PBEsol predicts that LiSnSb (F-43m) (wavelength: 300, thickness: 10) has a CIE b* of 2, a C* (CIE L*C*h) of 2, a fraction of incident solar radiation absorbed by a flat surface of 10 %, a T_vis (10 nm film) of 25 % and a spectral bandwidth of optical hyperbolicity of 0.00 eV.
r2SCAN+rVV10 gives the (110) surface of zinc-blende AlP (F-43m) a surface IP from the functional used for the slab of 5.96 eV and a surface electron affinity (EA) from the exchange-correlation functional used for the slab of 4.09 eV.
r²SCAN gives TlAsTe2 (Cc) (remark: without LO-TO splitting) an ω_max(Γ) of 213 cm-1.
rev-vdW-DF2 gives WMoSTe3 (Imm2) (-1% biaxial strain in the (010) plane) a volume of 23.5 Å3/atom.
HSE06+D3 gives CdGeTe2 (R-3m) a density of 7.10 g/cc.
r²SCAN predicts that Mg2HfAl5B4 (P-6m2) has a computed band gap E_g of 0.00 eV.
r²SCAN predicts that NaOsO3 (R-3c) has a total magnetic moment per atom of 0.00 μB/atom.
In experiments on Hf3N4 (cubic (c-Hf3N4), I-43d), the bulk modulus is 227 GPa. LDA gives Hf3N4 (I-43d) a bulk modulus B of 130 GPa.
a learned potential, Reuss's bound at 300 K, on a structure that the potential relaxed and DFT didn't gives BeB2C2 (Pbcm) a K_R (300 K, MLIP) of 147.8 GPa.
r2SCAN+rVV10 predicts that BaBi3 (Pm-3m) has an enthalpy of formation of -0.56 eV atom⁻¹.
PET-OMAD-S (machine-learned potential) predicts that HfZr3N4 (Pm-3m) has a Voigt–Reuss–Hill shear modulus of 141.3 GPa, a VRH-averaged elastic modulus E of 356.3 GPa, a highest Γ-point phonon frequency of the simulation cell of 513.4 cm-1, a ΔH_mix relative to ZrN (Fm-3m) and HfN (Fm-3m) of -0.651 meV per atom, a VRH Poisson's ratio of 0.261 and a v_L (polycrystal) of 6.954 km/s.
LDA predicts that MgCdSi2P4 (I-4) (remark: doubtful: it includes the strain energy of another functional's geometry) has an enthalpy of formation of -0.30 eV atom⁻¹.
Experimentally, PbMoO4 (I41/a) has a volume of 14.88 Å³/atom (diffraction). LDA predicts that wulfenite (PbMoO4) has a volume of 14.1 Å3/atom.
r²SCAN predicts that SrSiAs2 (I-42d) has a density of 4.33 g/cc and an atomization energy per atom of 3.80 eV atom⁻¹.
LDA gives TiFe (Pm-3m) (on the lattice of TiRu) an average Fermi velocity of 3.894 10⁵ m/s and a max. atomic spin moment m_s of 0.000 μ_B.
r²SCAN gives BaAu (Pnma) an enthalpy of formation of -0.79 eV atom⁻¹.
r²SCAN gives CaCoO3 (Cmcm) (remark: the magnetic order is undecided) a largest local moment of 0.66 μ_B, a magnetization of 0.24 T, an absolute DOS spin polarization at E_F of 100 % and an energy gain of the FM state over the most stable alternative spin configuration of 3 meV per magnetic atom.
GW (G₀W₀@PBE) gives AlBP2 (P-4m2) a computed band gap E_g of 1.32 eV.
r²SCAN gives Ba2MgCl6 (Fm-3m) a density of 3.70 g/cc, a formation energy with respect to competing phases of 65 meV per atom and an atomization energy per atom of 4.13 eV atom⁻¹.
r2SCAN+rVV10 gives Hf2TiI6 (R-3m) a volume of 30.4 Å3/atom.
an independent-particle absorption spectrum (r2SCAN, shifted to HSE06's gap) predicts that NaPbSeBr (P4/nmm) (gap: HSE06, wavelength: 589, thickness: 500) has a computed offset of the absorption edge above E_g of 0.01 eV, a polarization anisotropy of the absorption onset of 0.24 eV, an α(589 nm) of 8.49 per μm, a photovoltaic efficiency limit for an absorber thickness of 500 nm of 30.8 %, a refractive index at 589 nm of 3.57 and a birefringence at a wavelength of 589 nm of 1.434.
PET-OMat-S+D3(BJ) (machine-learned potential) predicts that a sheet of WSSe (R3m) (4 layers) has a cleavage energy of 0.55 J m⁻².
PET-OMAD-S (machine-learned potential) predicts that W2CSi (P-6m2) has an enthalpy of formation of -0.12 eV atom⁻¹.
As measured, CaB6O10 (P21/c) has a density of 2.546 g/cm³ (single crystal, X-ray density, X-ray diffraction). r²SCAN gives CaB6O10 (P1) a density of 3.37 g/cc, a formation energy with respect to competing phases of 103 meV per atom and an atomization energy per atom of 6.61 eV atom⁻¹.
r²SCAN predicts that NaBa2PuO6 (P2_1/c) has an enthalpy of formation of -2.80 eV atom⁻¹.
r²SCAN gives Cs3RbAl4Cl16 (Pmn2_1) a density of 2.49 g/cc, a formation energy with respect to competing phases of 0 meV per atom and an atomization energy per atom of 3.66 eV atom⁻¹.
In experiments on LaGaO3 (orthorhombic perovskite, Pnma), the band gap is 4.4 eV. r²SCAN gives LaGaO3 (Imma) a computed band gap E_g of 4.19 eV.
r²SCAN predicts that Cs2NbSbO6 (C2/m) has a bulk modulus B of 68 GPa.
r2SCAN+U+rVV10 gives Mo(OH)3·H2O (Pc) a largest local moment of 1.77 μ_B, a magnetization of 0.00 T and an energy gain of the FM state over the most stable alternative spin configuration of -6 meV per magnetic atom.
PBE predicts that Lu5Y2Ir2S2 (Imm2) has a volume of 23.0 Å3/atom.
GW (G₀W₀@r2SCAN) predicts that CsTaF6 (Fm-3m) has a computed band gap E_g of 11.85 eV.
G₀W₀@r2SCAN gives HgZn2S3 (Cmc2_1) a minimum over k of E_c(k) − E_v(k) in r2SCAN-based G0W0 of 2.39 eV and a r2SCAN-based G0W0 direct–fundamental gap difference of 0.00 eV.